Computed values

OsO2 (P4_2/mnm) (under 7.5 GPa pressure) was studied in PET-OMAD-S (machine-learned potential), where its frequency of the lowest Γ-point optical mode (negative values denote imaginary frequencies) equals 156.2 cm⁻¹, its mean linear expansion coefficient α at 300 K equals 1.500 ppm/°C, its Grüneisen constant γ at 300 K equals 0.484, its C_p at 300 K equals 53.01 J/(mol K) and its entropy (298.15 K) equals 51.90 J/(mol K). In experiments on OsO2 (P42/mnm) at ambient pressure, the heat capacity is 13.646 cal/(mol K) (298 K) and the standard entropy is 12.4 cal/(mol K) (298 K). In experiments on OsO2 (rutile, P42/mnm) at ambient pressure, the linear thermal expansion coefficient is 2.1 10⁻⁶/K (in the basal plane, 298 K). Al2PSb (P3m1) was studied in PBEsol, where its frequency of the lowest Γ-point optical mode (negative values denote imaginary frequencies) equals 64.20 cm⁻¹, its mean linear expansion coefficient α at 300 K equals 3.115 ppm/°C, its basal-plane linear expansion coefficient α_⊥ at 300 K equals 3.719 ppm/°C, its linear expansion coefficient α_∥c at 300 K equals 1.905 ppm/°C, its Grüneisen constant γ at 300 K equals 0.412 and its C_p at 300 K equals 87.84 J/(mol K). Within PET-OMAD-S (machine-learned potential), Ga3P2Sb (I-4m2) is found to have a frequency of the lowest Γ-point optical mode (negative values denote imaginary frequencies) of 63.90 cm⁻¹, a mean linear expansion coefficient α at 300 K of 4.582 ppm/°C, a Grüneisen constant γ at 300 K of 0.542, a C_p at 300 K of 136.50 J/(mol K) and an entropy (298.15 K) of 186.66 J/(mol K). Within PET-OMAD-S (machine-learned potential), laurite (RuS2) is found to have a frequency of the lowest Γ-point optical mode (negative values denote imaginary frequencies) of 170.7 cm⁻¹, a mean linear expansion coefficient α at 300 K of 6.721 ppm/°C, a Grüneisen constant γ at 300 K of 1.472, a C_p at 300 K of 63.18 J/(mol K) and an entropy (298.15 K) of 58.05 J/(mol K). In experiments on it, the heat capacity is 60.81 J/(mol K) (powder, 298.15 K, adiabatic calorimetry) and the standard entropy is 56.04 J/(mol K) (powder, 298.15 K, adiabatic calorimetry). Al4P3As (R3m) was studied in PET-OMAD-S (machine-learned potential), where its frequency of the lowest Γ-point optical mode (negative values denote imaginary frequencies) equals 65.01 cm⁻¹, its mean linear expansion coefficient α at 300 K equals 3.418 ppm/°C, its Grüneisen constant γ at 300 K equals 0.487, its C_p at 300 K equals 169.04 J/(mol K) and its entropy (298.15 K) equals 183.04 J/(mol K). half-Heusler NbCoSb (F-43m) was studied in PBEsol, where its frequency of the lowest Γ-point optical mode (negative values denote imaginary frequencies) equals 198.9 cm⁻¹, its mean linear expansion coefficient α at 300 K equals 8.552 ppm/°C, its Grüneisen constant γ at 300 K equals 1.883, its C_p at 300 K equals 74.58 J/(mol K) and its entropy (298.15 K) equals 104.67 J/(mol K). Within PET-OMAD-S (machine-learned potential), Li2CuSn (F-43m) is found to have a frequency of the lowest Γ-point optical mode (negative values denote imaginary frequencies) of 142.1 cm⁻¹, a mean linear expansion coefficient α at 300 K of 23.02 ppm/°C, a Grüneisen constant γ at 300 K of 1.554, a C_p at 300 K of 92.04 J/(mol K) and an entropy (298.15 K) of 118.84 J/(mol K). Within PET-OMAD-S (machine-learned potential), perovskite-type LuRh3B is found to have a frequency of the lowest Γ-point optical mode (negative values denote imaginary frequencies) of 92.85 cm⁻¹, a mean linear expansion coefficient α at 300 K of 7.820 ppm/°C, a Grüneisen constant γ at 300 K of 1.688, a C_p at 300 K of 111.25 J/(mol K) and an entropy (298.15 K) of 163.70 J/(mol K). Within PBEsol, chalcopyrite-type ZnGeP2 is found to have a frequency of the lowest Γ-point optical mode (negative values denote imaginary frequencies) of 92.66 cm⁻¹, a mean linear expansion coefficient α at 300 K of 5.316 ppm/°C, a Grüneisen constant γ at 300 K of 0.720, a C_p at 300 K of 87.88 J/(mol K) and an entropy (298.15 K) of 107.56 J/(mol K). When ZnGeP2 (I-42d) is measured, the linear thermal expansion coefficient is 5 10⁻⁶/K (tetragonal, single crystal, along c), the heat capacity is 78.4 J/(mol K) (single crystal) and the standard entropy is 121.4 J/(mol K). Heusler ZrCu2Al was studied in PBEsol, where its frequency of the lowest Γ-point optical mode (negative values denote imaginary frequencies) equals 134.7 cm⁻¹, its mean linear expansion coefficient α at 300 K equals 11.12 ppm/°C, its Grüneisen constant γ at 300 K equals 1.766, its C_p at 300 K equals 95.92 J/(mol K) and its entropy (298.15 K) equals 133.16 J/(mol K). LiGaS2 (I-42d) was studied in PET-OMAD-S (machine-learned potential), where its frequency of the lowest Γ-point optical mode (negative values denote imaginary frequencies) equals 112.6 cm⁻¹, its mean linear expansion coefficient α at 300 K equals 9.171 ppm/°C, its Grüneisen constant γ at 300 K equals 0.680, its C_p at 300 K equals 87.12 J/(mol K) and its entropy (298.15 K) equals 103.36 J/(mol K). Measurements on LiGaS2 (Pna21) find a linear thermal expansion coefficient of 18.9 10⁻⁶/K (along b, 303 to 723 K, high-temperature powder X-ray diffraction) and a heat capacity of 90.08 J/(mol K) (300 K, DSC). Ba2CuO2I (R-3m) was studied in PET-OMAD-S (machine-learned potential), where its frequency of the lowest Γ-point optical mode (negative values denote imaginary frequencies) equals 39.28 cm⁻¹, its mean linear expansion coefficient α at 300 K equals 13.54 ppm/°C, its Grüneisen constant γ at 300 K equals 1.180, its C_p at 300 K equals 137.34 J/(mol K) and its entropy (298.15 K) equals 227.34 J/(mol K). Within PBEsol, perovskite Ti3AlC is found to have a frequency of the lowest Γ-point optical mode (negative values denote imaginary frequencies) of 226.3 cm⁻¹, a mean linear expansion coefficient α at 300 K of 6.141 ppm/°C, a Grüneisen constant γ at 300 K of 1.243, a C_p at 300 K of 103.90 J/(mol K) and an entropy (298.15 K) of 107.90 J/(mol K). CdZn3Se4 (Cm) was studied in PBEsol, where its frequency of the lowest Γ-point optical mode (negative values denote imaginary frequencies) equals 39.02 cm⁻¹, its mean linear expansion coefficient α at 300 K equals 5.994 ppm/°C, its Grüneisen constant γ at 300 K equals 0.655, its C_p at 300 K equals 190.96 J/(mol K) and its entropy (298.15 K) equals 307.36 J/(mol K). Within PET-OMAD-S (machine-learned potential), AgAl3 (Cmmm) is found to have a frequency of the lowest Γ-point optical mode (negative values denote imaginary frequencies) of 92.00 cm⁻¹, a mean linear expansion coefficient α at 300 K of 19.15 ppm/°C, a Grüneisen constant γ at 300 K of 2.143, a C_p at 300 K of 96.76 J/(mol K) and an entropy (298.15 K) of 131.16 J/(mol K). CdZn3O4 (Cm) was studied in PET-OMAD-S (machine-learned potential), where its frequency of the lowest Γ-point optical mode (negative values denote imaginary frequencies) equals 57.69 cm⁻¹, its mean linear expansion coefficient α at 300 K equals 2.738 ppm/°C, its Grüneisen constant γ at 300 K equals 0.396, its C_p at 300 K equals 164.80 J/(mol K) and its entropy (298.15 K) equals 199.12 J/(mol K). Within PBEsol, CdGeN2 (R3m) is found to have a frequency of the lowest Γ-point optical mode (negative values denote imaginary frequencies) of 82.78 cm⁻¹, a mean linear expansion coefficient α at 300 K of 5.637 ppm/°C, a basal-plane linear expansion coefficient α_⊥ at 300 K of 7.768 ppm/°C, a linear expansion coefficient α_∥c at 300 K of 1.376 ppm/°C, a Grüneisen constant γ at 300 K of 0.894 and a C_p at 300 K of 78.12 J/(mol K). InScN2 (R3m) was studied in PET-OMAD-S (machine-learned potential), where its frequency of the lowest Γ-point optical mode (negative values denote imaginary frequencies) equals 102.2 cm⁻¹, its mean linear expansion coefficient α at 300 K equals 3.935 ppm/°C, its Grüneisen constant γ at 300 K equals 0.749, its C_p at 300 K equals 76.96 J/(mol K) and its entropy (298.15 K) equals 79.08 J/(mol K). Within PET-OMAD-S (machine-learned potential), HfTi2C3 (I4/mmm) is found to have a frequency of the lowest Γ-point optical mode (negative values denote imaginary frequencies) of 166.1 cm⁻¹, a mean linear expansion coefficient α at 300 K of 5.595 ppm/°C, a Grüneisen constant γ at 300 K of 1.453, a C_p at 300 K of 109.98 J/(mol K) and an entropy (298.15 K) of 97.50 J/(mol K). Co2ZrSi2 (I4/mmm) (under 20 GPa pressure) was studied in PBEsol, where its frequency of the lowest Γ-point optical mode (negative values denote imaginary frequencies) equals 208.0 cm⁻¹, its mean linear expansion coefficient α at 300 K equals 4.854 ppm/°C, its Grüneisen constant γ at 300 K equals 1.463, its C_p at 300 K equals 103.40 J/(mol K) and its entropy (298.15 K) equals 100.00 J/(mol K). Within PBEsol, L12 AuCu3 (Pm-3m) (at 12 GPa) is found to have a frequency of the lowest Γ-point optical mode (negative values denote imaginary frequencies) of 142.4 cm⁻¹, a mean linear expansion coefficient α at 300 K of 9.760 ppm/°C, a Grüneisen constant γ at 300 K of 2.113, a C_p at 300 K of 96.16 J/(mol K) and an entropy (298.15 K) of 129.80 J/(mol K). As measured, Cu0.75Au0.25 (Pm-3m) at ambient pressure has a heat capacity of 24.5 J/(mol K) (298.15 K, isothermal calorimetry) and a standard entropy of 37.15 J/(mol K) (S(298.15 K) - S(0) from isothermal calorimetry). As measured, AuCu3 (AuCu3 I, ordered, Pm-3m) at ambient pressure has a linear thermal expansion coefficient of 15.9 10⁻⁶/K (293 K). Within PET-OMAD-S (machine-learned potential), NiAs-type TiAs is found to have a frequency of the lowest Γ-point optical mode (negative values denote imaginary frequencies) of 180.6 cm⁻¹, a mean linear expansion coefficient α at 300 K of 12.58 ppm/°C, a basal-plane linear expansion coefficient α_⊥ at 300 K of 43.63 ppm/°C, a linear expansion coefficient α_∥c at 300 K of -49.53 ppm/°C, a Grüneisen constant γ at 300 K of 1.825 and a C_p at 300 K of 46.96 J/(mol K). MoAs (I4_1md) was studied in PBEsol, where its frequency of the lowest Γ-point optical mode (negative values denote imaginary frequencies) equals 125.0 cm⁻¹, its mean linear expansion coefficient α at 300 K equals 6.300 ppm/°C, its Grüneisen constant γ at 300 K equals 1.570, its C_p at 300 K equals 47.16 J/(mol K) and its entropy (298.15 K) equals 56.86 J/(mol K). hexagonal La2O2S (P-3m1) was studied in PBEsol, where its frequency of the lowest Γ-point optical mode (negative values denote imaginary frequencies) equals 105.8 cm⁻¹, its mean linear expansion coefficient α at 300 K equals 9.007 ppm/°C, its basal-plane linear expansion coefficient α_⊥ at 300 K equals 8.507 ppm/°C, its linear expansion coefficient α_∥c at 300 K equals 10.01 ppm/°C, its Grüneisen constant γ at 300 K equals 1.528 and its C_p at 300 K equals 111.50 J/(mol K). Measurements on La2O2S (P-3m1) find a linear thermal expansion coefficient of 3 10⁻⁶/K (hexagonal, single crystal, in the basal plane) and a linear thermal expansion coefficient of 6 10⁻⁶/K (hexagonal, single crystal, along c).